At the r²SCAN level, Ru3Ag (space group P4/mmm) shows an E_form of 0.38 eV/atom.
According to r2SCAN+rVV10, perovskite LaZrO2N has a net magnetization of 0.00 μB/atom.
According to r2SCAN+D3(BJ), an isolated sheet of portlandite CaH2O2 (1 layer) has an energy of cleavage of 0.51 J m-2.
At the PET-OMAD-S (machine-learned potential) level, MgGa2GeN4 (space group I-4) shows an E_form of -0.63 eV/atom.
At the r²SCAN level, tetragonal Mn2CoNi (space group P4/mmm) shows a mass per unit volume of 7.89 g/cm^3, an E_coh per atom of 4.20 eV/atom and a DOS(E_F) of 0.483 per eV per atom.
At the r2SCAN+U+rVV10 level, W2HI2Br3 (space group Ama2) shows a volume of 32.2 Å^3/atom.
According to r²SCAN, orthorhombic Rb2ZnTiO4 (space group Cmc2_1) has a volume of 18.1 Å^3/atom.
According to r²SCAN, orthorhombic Ge(NH2)2 (space group Cmc2_1) has an E_form of -0.22 eV/atom.
At the r2SCAN+rVV10 level, rhombohedral BiInS2 (space group R-3m) shows a mass per unit volume of 6.30 g/cm^3, an E_coh per atom of 3.25 eV/atom and a DOS(E_F) of 0.011 per eV per atom.
At the PBEsol+DMFT at 600 K with a fixed double counting, paramagnetic level, tetragonal Hf2MnCu (space group P4/mmm) (double counting: fixed, kelvin: 600) shows a DMFT-calculated electronic gap of the paramagnet of 0.0 eV, a m*/m_band (DMFT) of 1.8, a DMFT electronic specific heat coefficient per formula unit of 26.6 mJ/(mol K²), a maximum persistent local moment μ_loc (one Cartesian component, paramagnetic DMFT) of 1.3 μB and a largest equal-time local moment along one axis in DMFT of 2.31 μB.
According to r²SCAN, K2CoH6 (space group I4/mmm) has a theoretical E_g (direct) of 1.42 eV.
At the PBE level, the (001) surface of KNi2As2 (space group I4/mmm) (no spin) shows a work function φ of 1.19 eV.
At the PBEsol level, cubic Li2TbAl (space group Fm-3m) shows a volume of 18.5 Å^3/atom.
At the GW (G0W0@r2SCAN) level, tetragonal BaS3 (space group P-42_1m) (start: r²SCAN) shows a theoretical bandgap energy of 3.03 eV. In the lab, BaS3 (P-421m) shows a band gap of 2.51 eV (nanostructure, diffuse reflectance).
At the r2SCAN, at 300 K with vibrations level, rhombohedral BaZr(BO3)2 (space group R-3) shows a r2SCAN volume at 300 K including vibrational effects of 13.26 Å^3/atom. In experiments on BaZr(BO3)2 (R3c), the volume is 13.07 Å³/atom (diffraction).
At the r2SCAN+U level, monoclinic Mn5O8 (space group C2/m) shows an E_form of -1.89 eV/atom.
According to r²SCAN, orthorhombic Y5Fe2Te2 (space group Cmcm) has a mass per unit volume of 5.82 g/cm^3, an E_hull (compound itself excluded from the hull) of 14 meV per atom, an E_coh per atom of 4.53 eV/atom and a DOS(E_F) of 0.41 per eV per atom.
At the r²SCAN level, tetragonal Hf2Ta5Ag (space group P4/mmm) shows a mass per unit volume of 15.04 g/cm^3, an E_coh per atom of 6.92 eV/atom and a DOS(E_F) of 1.102 per eV per atom.
According to r²SCAN, tetragonal Na4BaO3 (space group I-4m2) has a mass per unit volume of 3.40 g/cm^3, an E_hull (compound itself excluded from the hull) of 35 meV per atom and an E_coh per atom of 3.53 eV/atom.
At the r²SCAN level, tetragonal Mn4GeSe2 (space group I4/mmm) shows a mass per unit volume of 4.92 g/cm^3, an E_hull (compound itself excluded from the hull) of 46 meV per atom and an E_coh per atom of 3.69 eV/atom.
According to r2SCAN+rVV10, tetragonal BaS·2H2O (space group P4mm) (species: H2O) has an energy required to liberate one H2O molecule of 0.79 eV per molecule and a relative mass loss Δm/m_0 for the first H2O release step of 17.5 %.
According to PBEsol, trigonal Mg2Cd4Se3Te3 (space group P3m1) has an electron effective mass m* of 0.09 m0.
At the SevenNet-l3i5 (machine-learned potential) level, LaSi2NbO8 (space group I-4m2) shows a bulk modulus B of 165 GPa.
According to PBEsol, K2Te (space group Fm-3m) (+2% uniaxial strain along [001]) has a minimum optical phonon frequency ω_min at the Γ point (imaginary modes negative) of 104.0 cm⁻¹.